{"compound": "Al2AsSb", "space_group": "#156", "method": "r²SCAN", "remark": "without LO-TO splitting", "ω_max(Γ) [cm⁻¹]": 365}
{"compound": "Zr2GeAs", "space_group": "Cmcm", "method": "PET-OMAD", "(∂P/∂T)_V at room temperature (MLIP) [MPa/K]": 4.56}
{"compound": "Zr2PtZn", "space_group": "#225", "method": "r²SCAN, for the best-conducting or the mean polarisation", "energy of the lowest-lying plasmon mode for the most conducting or the mean polarization [eV]": 14.17}
{"compound": "KBaBiCl6", "space_group": "#159", "method": "HSE", "calculated E_g^dir [eV]": 4.34}
{"compound": "LiGa", "space_group": "#123", "method": "phonons alone in r²SCAN, at 300 K", "mean free path of conduction electrons at room temperature with the r2SCAN meta-GGA [nm]": 8.9}
{"compound": "rock-salt BaSe", "space_group": "Fm-3m", "experiment": "volume 35.94 Å³/atom (diffraction)", "method": "MACE-MPA-0+D3(BJ) (machine-learned potential)", "atomic volume [Å³ per atom]": 36}
{"compound": "α-lithium aluminum hexahydride", "method": "HSE", "calculated band gap E_g [eV]": 4.7}
{"compound": "MnHf2Te2", "space_group": "#139", "method": "r²SCAN+rVV10", "theoretical density [g cm⁻³]": 9.35, "ΔE vs. competing phases [meV atom⁻¹]": 122, "cohesive energy of the solid [eV/atom]": 4.93, "electronic density of states at the Fermi level N(E_F) [per eV per atom]": 0.51}
{"compound": "LaF3 (lanthanum fluoride)", "space_group": "#176", "experiment": "LaF3 (P-3c1): density 5.936 g/cm³, cohesive energy 6.13 eV per atom (heats of formation)", "method": "r²SCAN", "theoretical density [g cm⁻³]": 4.93, "ΔE vs. competing phases [meV atom⁻¹]": 46, "cohesive energy of the solid [eV/atom]": 6.10}
{"compound": "CsRb3I4", "space_group": "Pm-3m", "method": "DFT-LDA", "harmonic average of the effective mass of holes over crystal directions [m_0]": 0.887, "polycrystalline shear modulus in the Voigt-Reuss-Hill approximation [GPa]": 5.90, "modulus of elasticity (Hill average) [GPa]": 15.60, "ω_max(Γ) of the simulation cell [cm⁻¹]": 96.57, "mixing energy relative to RbI and CsI in the Fm-3m structure [meV atom⁻¹]": 8.850, "Poisson's ratio (Voigt–Reuss–Hill average)": 0.323}
{"compound": "MoSSe", "space_group": "#186", "method": "GGA-PBE", "harmonic average of the effective mass of holes over crystal directions [m_0]": 0.788}
{"compound": "NaAlSiO4", "space_group": "#1", "method": "r²SCAN", "clamped-ion dielectric permittivity ε(∞)": 2.28}
{"compound": "B2 ScPt", "space_group": "Pm-3m", "method": "r²SCAN", "theoretical density [g cm⁻³]": 11.25, "cohesive energy of the solid [eV/atom]": 6.16, "electronic density of states at the Fermi level N(E_F) [per eV per atom]": 0.54}
{"compound": "NiRuAl", "space_group": "#156", "method": "GGA-PBEsol", "remark": "without LO-TO splitting", "ω_max(Γ) [cm⁻¹]": 373}
{"compound": "NiPdGe2", "space_group": "P21/m", "method": "r²SCAN", "theoretical density [g cm⁻³]": 8.73, "ΔE vs. competing phases [meV atom⁻¹]": 16, "cohesive energy of the solid [eV/atom]": 4.45, "electronic density of states at the Fermi level N(E_F) [per eV per atom]": 0.35}
{"compound": "Ba3(BO3)2 (barium orthoborate)", "space_group": "#167", "method": "r²SCAN+rVV10", "magnetic moment per atom [μB per atom]": 0.0}
{"compound": "BaTi(BO3)2 (barium titanium borate)", "space_group": "#176", "method": "r²SCAN+rVV10", "formation energy per atom [eV/atom]": -3.1}
{"compound": "NaRhSb", "space_group": "#129", "method": "r²SCAN", "theoretical density [g cm⁻³]": 6.16, "cohesive energy of the solid [eV/atom]": 3.53, "electronic density of states at the Fermi level N(E_F) [per eV per atom]": 0.62}
{"compound": "delta′-niobium nitride", "system": "under biaxial strain of +2% in the (0001) plane", "method": "GGA-PBEsol", "bulk resistivity × MFP, basal plane [10⁻¹⁶ Ω m²]": 21.76, "ρλ figure of merit for c-axis transport [10⁻¹⁶ Ω m²]": 14.35, "energy relative to the unstrained structure [meV atom⁻¹]": 18.80, "mean in-plane stress σ_∥ (positive = tensile) [GPa]": 13.78}
{"compound": "VNiP", "space_group": "#189", "method": "r²SCAN", "formation energy per atom [eV/atom]": -0.8}
{"compound": "LiYS2", "space_group": "#166", "method": "HSE", "formation energy per atom [eV/atom]": -2.1}
{"compound": "antifluorite Rb2Te", "space_group": "Fm-3m", "method": "GGA-PBEsol", "calculated direct band gap [eV]": 2.140}
{"compound": "half-Heusler lithium zinc arsenide", "space_group": "#216", "system": "at 12 gigapascals", "method": "GGA-PBEsol", "lowest zone-center optical phonon frequency (negative if imaginary) [cm⁻¹]": 231.3, "orientation-averaged phonon thermal conductivity at room temperature [W/mK]": 16.91, "directionally averaged lattice thermal conductivity at room temperature without isotope scattering [W/mK]": 17.41}
{"compound": "IrSn2", "space_group": "Fm-3m", "method": "SCAN", "remark": "doubtful", "average Fermi velocity [10⁵ m/s]": 8.324}